First-principles data

MnCo (space group Pm-3m)
functional: the RPA on formation and cohesion (on r²SCAN's orbitals)
remark: from α-Mn and ferromagnetic hcp Co
energy of formation from the elements within the RPA: 0.01 eV/atom

Co2IrB (space group Pnma)
functional: the RPA on formation and cohesion (on r²SCAN's orbitals)
remark: from ferromagnetic hcp Co
energy of formation from the elements within the RPA: -0.09 eV/atom

CaGeTe2 (space group R-3m)
functional: the RPA on formation and cohesion (on r²SCAN's orbitals)
energy of formation from the elements within the RPA: -0.83 eV/atom
E_coh (RPA): 3.29 eV/atom

SnGeO4 (space group Cmmm)
functional: the RPA on formation and cohesion (on r²SCAN's orbitals)
remark: from white Sn
energy of formation from the elements within the RPA: -1.86 eV/atom

YRhSb (space group Pnma)
functional: the RPA on formation and cohesion (on r²SCAN's orbitals)
energy of formation from the elements within the RPA: -1.11 eV/atom
E_coh (RPA): 5.33 eV/atom

B2 ScIr (space group Pm-3m)
functional: the RPA on formation and cohesion (on r²SCAN's orbitals)
energy of formation from the elements within the RPA: -1.08 eV/atom
E_coh (RPA): 6.67 eV/atom
measured: formation enthalpy -180 kJ/mol (by direct synthesis calorimetry)